Simulation summary

- rutile SnO2 in P42/mnm: HSE06 orientation-averaged shear modulus G 101 GPa, aggregate Young's modulus 262 GPa, Poisson's ratio (polycrystalline average) 0.294, C11 259 GPa, C12 174 GPa, C13 156 GPa [expt.: shear modulus = 101.7 GPa, Young's modulus = 263 GPa (298 K), Poisson's ratio = 0.29 (298 K), C11 = 262 GPa (single crystal, ultrasonic pulse superposition), C12 = 177.2 GPa (single crystal), C13 = 156 GPa (single crystal, ultrasonic pulse superposition)]
- ZnWO4 in P2/c: LAK orientation-averaged shear modulus G 51.4 GPa, aggregate Young's modulus 138 GPa, Poisson's ratio (polycrystalline average) 0.347, C11 240 GPa, C12 97.9 GPa, C13 125 GPa
- CdSb in Pbca: OFR2 orientation-averaged shear modulus G 21.2 GPa, aggregate Young's modulus 55.2 GPa, Poisson's ratio (polycrystalline average) 0.305, C11 71.1 GPa, C12 34.8 GPa, C13 30.7 GPa
- D024 TiNi3: PBE0 orientation-averaged shear modulus G 108 GPa, aggregate Young's modulus 278 GPa, Poisson's ratio (polycrystalline average) 0.285, C11 374 GPa, C12 146 GPa, C13 130 GPa
- tetragonal CsPb2Br5: LDA orientation-averaged shear modulus G 12.4 GPa, aggregate Young's modulus 31.3 GPa, Poisson's ratio (polycrystalline average) 0.260, C11 46.9 GPa, C12 25.0 GPa, C13 12.6 GPa
- Be2C in Fm-3m: HSE06 orientation-averaged shear modulus G 248 GPa, aggregate Young's modulus 537 GPa, Poisson's ratio (polycrystalline average) 0.0806, C11 613 GPa, C12 13.6 GPa, C13 13.6 GPa [expt.: Young's modulus = 313.81 GPa (293 K), Poisson's ratio = 0.1 (ceramic, 298 K, hot pressed, 92% dense, 90-96% pure)]
- chalcopyrite ZnSiP2 in I-42d: HSE06 orientation-averaged shear modulus G 57.8 GPa, aggregate Young's modulus 143 GPa, Poisson's ratio (polycrystalline average) 0.241, C11 147 GPa, C12 61.0 GPa, C13 67.4 GPa
- Be2SiO4 in R-3, no. 148: r²SCAN+D4 orientation-averaged shear modulus G 105 GPa, aggregate Young's modulus 266 GPa, Poisson's ratio (polycrystalline average) 0.271, C11 338 GPa, C12 143 GPa, C13 92.3 GPa [expt.: shear modulus = 98.9 GPa (isotropic average of measured elastic constants), C11 = 341.9 GPa (phenacite, single crystal, 298 K), C12 = 148 GPa, C13 = 136 GPa]
- 211 MAX phase Cr2AlC: SCAN orientation-averaged shear modulus G 134 GPa, aggregate Young's modulus 319 GPa, Poisson's ratio (polycrystalline average) 0.188, C11 355 GPa, C12 70.2 GPa, C13 84.9 GPa [expt.: shear modulus = 116 GPa (sample of density 5.1 g/cm3), Young's modulus = 285 GPa (ceramic), Poisson's ratio = 0.2]
- orthorhombic LaGaO3 in Pnma, no. 62: vdW-DF-cx orientation-averaged shear modulus G 82.0 GPa, aggregate Young's modulus 212 GPa, Poisson's ratio (polycrystalline average) 0.293, C11 261 GPa, C12 104 GPa, C13 114 GPa
- MgFe2O4 in Imma: rVV10 orientation-averaged shear modulus G 67.3 GPa, aggregate Young's modulus 176 GPa, Poisson's ratio (polycrystalline average) 0.309 [expt.: MgFe2O4 (alloy, Fd-3m): shear modulus = 80.1 GPa (ultrasonics at 300 MPa)]
- goslarite (ZnSO4·7H2O): B3LYP orientation-averaged shear modulus G 11.6 GPa, aggregate Young's modulus 29.8 GPa, Poisson's ratio (polycrystalline average) 0.291, C11 37.6 GPa, C12 18.4 GPa, C13 16.9 GPa